First-principles data

Crystal  Space group  Theory  Result  measured
312 MAX phase Hf3SnC2  -  r2SCAN  elastic constant (C11) 339 GPa; elastic constant (C12) 86.7 GPa; elastic constant (C13) 91.7 GPa; elastic constant (C33) 314 GPa; elastic constant (C44) 115 GPa  -
tetragonal SrAuAl3  I4mm  r2SCAN  elastic constant (C11) 130 GPa; elastic constant (C12) 26.0 GPa; elastic constant (C13) 59.0 GPa; elastic constant (C33) 117 GPa; elastic constant (C44) 47.9 GPa; elastic constant (C66) 40.2 GPa  -
triclinic C7H7N3O2S  P-1  r2SCAN+rVV10  elastic constant (C44) 7.5 GPa; elastic constant (C55) 4.5 GPa; elastic constant (C66) 11.5 GPa; elastic constant (C14) 3.5 GPa; elastic constant (C15) -2.7 GPa; elastic constant (C16) 6.5 GPa  -
Ba2PdAg2  C2/m  r2SCAN  elastic constant (C11) 49.7 GPa; elastic constant (C12) 25.8 GPa; elastic constant (C13) 23.6 GPa; elastic constant (C22) 50.6 GPa; elastic constant (C23) 27.3 GPa; elastic constant (C33) 49.1 GPa  -
monoclinic Mn6O7F5  Cm  r2SCAN+U and HSE06  elastic constant (C44) 59.5 GPa; elastic constant (C55) 76.0 GPa; elastic constant (C66) 46.3 GPa; elastic constant (C15) 38.7 GPa; elastic constant (C25) 48.7 GPa; elastic constant (C35) 59.5 GPa  -
monoclinic Ag3O2(CO3)2  P21/c  r2SCAN  elastic constant (C46) 6.2 GPa  -
ZnAlSbTe  R3m  r2SCAN+rVV10  elastic constant (C11) 97.6 GPa; elastic constant (C12) 34.8 GPa; elastic constant (C13) 28.9 GPa; elastic constant (C33) 105 GPa; elastic constant (C44) 25.3 GPa; elastic constant (C14) -8.6 GPa  -
monoclinic V4CN  C2/m  r2SCAN  elastic constant (C44) 138 GPa; elastic constant (C55) 141 GPa; elastic constant (C66) 139 GPa; elastic constant (C15) 49.6 GPa; elastic constant (C25) -10.9 GPa; elastic constant (C35) -42.2 GPa  -
tetragonal TiMoN2  P4/mmm  r2SCAN  elastic constant (C11) 439 GPa; elastic constant (C12) 300 GPa; elastic constant (C13) 117 GPa; elastic constant (C33) 646 GPa; elastic constant (C44) 93.4 GPa; elastic constant (C66) 274 GPa  -
hexagonal Ca3PtAl3Si2  P-62m  r2SCAN  elastic constant (C11) 137 GPa; elastic constant (C12) 38.4 GPa; elastic constant (C13) 51.8 GPa; elastic constant (C33) 160 GPa; elastic constant (C44) 75.4 GPa  -
tetragonal Sr2ScPd3As4  P-4m2  r2SCAN  elastic constant (C11) 122 GPa; elastic constant (C12) 58.9 GPa; elastic constant (C13) 72.0 GPa; elastic constant (C33) 117 GPa; elastic constant (C44) 34.4 GPa; elastic constant (C66) 24.9 GPa  -
orthorhombic yttrium indium oxide  Pnma  r2SCAN  elastic constant (C11) 330 GPa; elastic constant (C12) 135 GPa; elastic constant (C13) 129 GPa; elastic constant (C22) 181 GPa; elastic constant (C23) 118 GPa; elastic constant (C33) 267 GPa  -
triclinic LaO2  P-1  r2SCAN  elastic constant (C45) 4.1 GPa; elastic constant (C46) -9.1 GPa; elastic constant (C56) -11.1 GPa  -
hexagonal Y3IrPdAgIn3  P-6  r2SCAN  elastic constant (C11) 141 GPa; elastic constant (C12) 63.7 GPa; elastic constant (C13) 76.7 GPa; elastic constant (C33) 111 GPa; elastic constant (C44) 52.5 GPa  -
γ-nickel orthosilicate  -  r2SCAN+U  elastic constant (C11) 373 GPa; elastic constant (C12) 150 GPa; elastic constant (C44) 109 GPa  C11 366 GPa (single crystal, 293 K, Brillouin spectroscopy), C12 155 GPa (single crystal, 293 K, Brillouin spectroscopy), C44 106 GPa (single crystal, 293 K, Brillouin spectroscopy)
orthorhombic Sr5Al2As6  Pbam  r2SCAN+rVV10  elastic constant (C11) 112 GPa; elastic constant (C12) 19.2 GPa; elastic constant (C13) 22.6 GPa; elastic constant (C22) 90.3 GPa; elastic constant (C23) 31.0 GPa; elastic constant (C33) 103 GPa  -
tetragonal PtCu8  I4/mmm  r2SCAN  elastic constant (C11) 276 GPa; elastic constant (C12) 99.3 GPa; elastic constant (C13) 153 GPa; elastic constant (C33) 217 GPa; elastic constant (C44) 97.2 GPa; elastic constant (C66) 31.4 GPa  -
orthorhombic Ce2Ir3Si5  Ibam  r2SCAN  elastic constant (C44) 102 GPa; elastic constant (C55) 76.2 GPa; elastic constant (C66) 108 GPa  -
trigonal SrLaPd2As2  P-3m1  r2SCAN  elastic constant (C11) 162 GPa; elastic constant (C12) 90.8 GPa; elastic constant (C13) 38.7 GPa; elastic constant (C33) 112 GPa; elastic constant (C44) 32.5 GPa; elastic constant (C14) -4.2 GPa  -
ScPSe3S  P-1  r2SCAN+rVV10  elastic constant (C45) 1.9 GPa; elastic constant (C46) -0.5 GPa; elastic constant (C56) 1.9 GPa  -
monoclinic NiRh6Zn  C2/m  r2SCAN  elastic constant (C46) 0.0 GPa  -
triclinic CsBi2Br7  P-1  r2SCAN+rVV10  elastic constant (C24) 0.6 GPa; elastic constant (C25) -0.5 GPa; elastic constant (C26) -1.1 GPa; elastic constant (C34) 0.8 GPa; elastic constant (C35) -1.0 GPa; elastic constant (C36) -0.9 GPa  -
Ga3Al5  Fmmm  r2SCAN  elastic constant (C11) 103 GPa; elastic constant (C12) 65.7 GPa; elastic constant (C13) 59.2 GPa; elastic constant (C22) 110 GPa; elastic constant (C23) 70.9 GPa; elastic constant (C33) 103 GPa  -
tetragonal Mg2PdAu4Zn  P4/mmm  r2SCAN  elastic constant (C11) 162 GPa; elastic constant (C12) 82.0 GPa; elastic constant (C13) 119 GPa; elastic constant (C33) 132 GPa; elastic constant (C44) 62.6 GPa; elastic constant (C66) 19.8 GPa  -
tetragonal HfZr2Ge2  P4/mbm  r2SCAN  elastic constant (C11) 266 GPa; elastic constant (C12) 63.4 GPa; elastic constant (C13) 87.3 GPa; elastic constant (C33) 205 GPa; elastic constant (C44) 105 GPa; elastic constant (C66) 77.0 GPa  -
AgBiPtS3  P212121  r2SCAN  elastic constant (C44) 14.9 GPa; elastic constant (C55) 20.5 GPa; elastic constant (C66) 25.7 GPa  -
triclinic C14H22Cd2N6O12  P-1  r2SCAN+rVV10  elastic constant (C11) 41.5 GPa; elastic constant (C12) 12.0 GPa; elastic constant (C13) 17.3 GPa; elastic constant (C22) 43.9 GPa; elastic constant (C23) 12.7 GPa; elastic constant (C33) 34.9 GPa  -
orthorhombic NbNi4B2  Cmmm  r2SCAN  elastic constant (C11) 358 GPa; elastic constant (C12) 191 GPa; elastic constant (C13) 219 GPa; elastic constant (C22) 427 GPa; elastic constant (C23) 193 GPa; elastic constant (C33) 355 GPa  -
orthorhombic Ta5Au  Cmmm  r2SCAN  elastic constant (C44) 86.4 GPa; elastic constant (C55) 71.1 GPa; elastic constant (C66) 65.8 GPa  -
orthorhombic LaBC  P212121  r2SCAN  elastic constant (C11) 179 GPa; elastic constant (C12) 62.9 GPa; elastic constant (C13) 58.4 GPa; elastic constant (C22) 195 GPa; elastic constant (C23) 46.7 GPa; elastic constant (C33) 199 GPa  -
Al4SbAs3  P-43m  r2SCAN+rVV10  elastic constant (C11) 108 GPa; elastic constant (C12) 52.5 GPa; elastic constant (C44) 52.5 GPa  -
tetragonal NdB2C2  P4/mbm  r2SCAN  elastic constant (C11) 473 GPa; elastic constant (C12) 183 GPa; elastic constant (C13) 55.5 GPa; elastic constant (C33) 225 GPa; elastic constant (C44) 99.9 GPa; elastic constant (C66) 182 GPa  -